{"formula": "BaSr2MgSi2O8", "sg": "P-3m1", "xc": "r2SCAN", "bulk modulus [GPa]": 110}
{"formula": "NiRuP", "sg": "No. 216", "xc": "r2SCAN", "bulk modulus [GPa]": 240}
{"formula": "VPd₂Au", "sg": "No. 123", "xc": "r2SCAN", "bulk modulus [GPa]": 164}
{"formula": "Ba₅Ag₆", "sg": "No. 65", "xc": "r2SCAN", "bulk modulus [GPa]": 24}
{"formula": "SrZnAsH", "sg": "P3m1", "xc": "MACE-MPA-0+D3(BJ) (machine-learned potential)", "bulk modulus [GPa]": 50}
{"formula": "Sc₅NCl₈", "sg": "No. 12", "xc": "r2SCAN", "bulk modulus [GPa]": 36}
{"formula": "Au₆Zn₈Ge", "sg": "No. 148", "xc": "r2SCAN", "bulk modulus [GPa]": 108}
{"formula": "Zr₂Sb", "sg": "No. 139", "xc": "r2SCAN", "bulk modulus [GPa]": 113}
{"formula": "RuB", "sg": "Immm", "xc": "PET-OMAD-S (machine-learned potential)", "bulk modulus [GPa]": 286, "observed": "RuB (P-6m2): bulk modulus = 261 GPa (powder)"}
{"formula": "Cr2(SO4)3", "sg": "R-3", "xc": "r2SCAN+U", "bulk modulus [GPa]": 64}
{"formula": "TlInBi₂S₄", "sg": "No. 166", "case": "periodic 1/1 multilayer", "xc": "PET-OMat-S (machine-learned potential)", "bulk modulus [GPa]": 43}
{"formula": "iron(III) tantalate", "sg": "No. 12", "xc": "r2SCAN+U", "bulk modulus [GPa]": 188}